Within r²SCAN with HSE06's shift, amorphous As7Sb7Te86 (remark: a learned potential made the glass) is found to have a real part of the refractive index at 1550 nm of 4.953.
Within r²SCAN, BiOF in P2₁/c is found to have a V/N of 17 Å^3/atom. As measured, BiOF (P4/nmm) has a volume of 14.66 Å³/atom (diffraction).
LuRuGe in P-62m was studied in r²SCAN, where its E_form equals -0.8 eV per atom.
Within r²SCAN+rVV10, TlPaCl₅ in C2/c is found to have a principal EFG component V_zz at the Tl site of -6.30 ×10²¹ V/m² and an EFG asymmetry (Tl) of 0.48.